NaFe3Al6Si6B3O30F (buergerite, R3m, hexagonal axes, 150 atoms per cell) | experimental | conventional cell volume 1570 Å³
Mg6Si7Cu16 (Th6Mn23 type, Fm-3m, 116 atoms per cell, X-ray diffraction) | experimental | conventional cell volume 1580 Å³
CaF2 (fluorite, Fm-3m, 12 atoms per cell) | experimental | conventional cell volume 164 Å³
FeSnF6(H2O)6 (R-3, hexagonal axes, Z = 3) | experimental | conventional cell volume 845 Å³
NaDySe2 (NaFeO2 type, R-3m, hexagonal axes, 12 atoms per cell) | experimental | conventional cell volume 307 Å³
H5C5SNO3 (P21/c, 60 atoms per cell, 298 K, diffraction) | experimental | conventional cell volume 616 Å³
Na2Al2As3 (P21/c, 56 atoms per cell, diffraction) | experimental | conventional cell volume 1270 Å³
K2Mn2S3O12 (P212121, 76 atoms per cell, diffraction) | experimental | conventional cell volume 1020 Å³
TlTe (I4/mcm, Z = 16) | experimental | conventional cell volume 1040 Å³
La3Te4 (Th3P4 type, I-43d, Z = 4) | experimental | conventional cell volume 894 Å³
K2NaScF6 (cubic Fm3m elpasolite, Fm-3m, 40 atoms per cell, X-ray diffraction) | experimental | conventional cell volume 608 Å³
LaAl2Ge2 (P-3m1, 5 atoms per cell, powder, X-ray diffraction) | experimental | conventional cell volume 112 Å³